DFT results

With SevenNet-0 (machine-learned potential), we obtain for Hf<sub>2</sub>AlC MAX phase in P6<sub>3</sub>/mmc a K<sub>0</sub> of 137 GPa.

Calculations on Na4MoO4 in Cmcm with DFT (r2SCAN) yield a K<sub>0</sub> of 60 GPa.

Calculations on orthorhombic Ti<sub>3</sub>OsB<sub>4</sub> in Pmmm with DFT (r2SCAN) yield a K<sub>0</sub> of 267 GPa.

With DFT (r2SCAN), we obtain for tetragonal CaAg<sub>2</sub>Ge<sub>2</sub> in I4/mmm a K<sub>0</sub> of 74 GPa.

Calculations on C15 ThMg<sub>2</sub> with DFT (r2SCAN) yield a K<sub>0</sub> of 51 GPa.

With DFT (r2SCAN), we obtain for Hf2ZrMn9 in R-3m a K<sub>0</sub> of 80 GPa.

Calculations on monoclinic Ca<sub>8</sub>RhSn<sub>2</sub> in C2/m with DFT (r2SCAN) yield a K<sub>0</sub> of 31 GPa.

With PET-MAD-S 1.6 (machine-learned potential), we obtain for tetragonal Sr<sub>4</sub>Rh<sub>4</sub>PbSi<sub>3</sub> in I4mm (remark: doubtful: it relaxed to a cell whose proportions differ from the given one's by over 8%) a K<sub>0</sub> of 45 GPa.

With r2SCAN+U, we obtain for triclinic CaFe<sub>2</sub>(P<sub>2</sub>O<sub>7</sub>)<sub>2</sub> in P-1 a K<sub>0</sub> of 79 GPa.

With DFT (r2SCAN), we obtain for RbBe4(BO3)3 in Pnma a K<sub>0</sub> of 64 GPa.

With r2SCAN+U, we obtain for tetragonal BaNdFe<sub>2</sub>O<sub>5</sub> in P4/mmm a K<sub>0</sub> of 144 GPa.

Calculations on orthorhombic Sc<sub>6</sub>Au<sub>5</sub>Ga in Cmmm with DFT (r2SCAN) yield a K<sub>0</sub> of 110 GPa.

With DFT (PBEsol), we obtain for orthorhombic Mg<sub>3</sub>MoW<sub>2</sub>Rh<sub>6</sub> in Cmmm a K<sub>0</sub> of 177 GPa.

Calculations on orthorhombic SrScO(BO<sub>3</sub>) in Pnma with DFT (r2SCAN) yield a K<sub>0</sub> of 121 GPa.

Calculations on rhombohedral Mg<sub>2</sub>AlVO<sub>6</sub> in R3 with DFT (r2SCAN) yield a K<sub>0</sub> of 168 GPa.

With DFT (r2SCAN), we obtain for Mn5B2P in I4/mcm a K<sub>0</sub> of 184 GPa.

Calculations on trigonal ordered Zr<sub>0.5</sub>Ti<sub>1.5</sub>CSe in P3m1 with DFT (r2SCAN) yield a K<sub>0</sub> of 167 GPa.

With DFT (r2SCAN), we obtain for Sr2Pd2Sn in C2/c a K<sub>0</sub> of 56 GPa.

Calculations on monoclinic Na<sub>7</sub>BiSn<sub>2</sub>O<sub>10</sub> in C2 with r2SCAN+rVV10 yield a K<sub>0</sub> of 87 GPa.

With r2SCAN+rVV10, we obtain for BeGeSb2 in I-42d a K<sub>0</sub> of 60 GPa.

With DFT (r2SCAN), we obtain for orthorhombic NbVCo in Amm2 a K<sub>0</sub> of 195 GPa.

With DFT (r2SCAN), we obtain for CrVO4-type TiPO4 in Cmcm a K<sub>0</sub> of 105 GPa. Measurements on it find a bulk modulus of 72 GPa (single crystal, room-temperature X-ray diffraction under pressure).

Calculations on cubic RbBaP in F-43m with DFT (PBEsol) yield a K<sub>0</sub> of 25 GPa.

With DFT (r2SCAN), we obtain for tetragonal Nb<sub>3</sub>Mn<sub>2</sub>Ru in P4/mmm a K<sub>0</sub> of 239 GPa.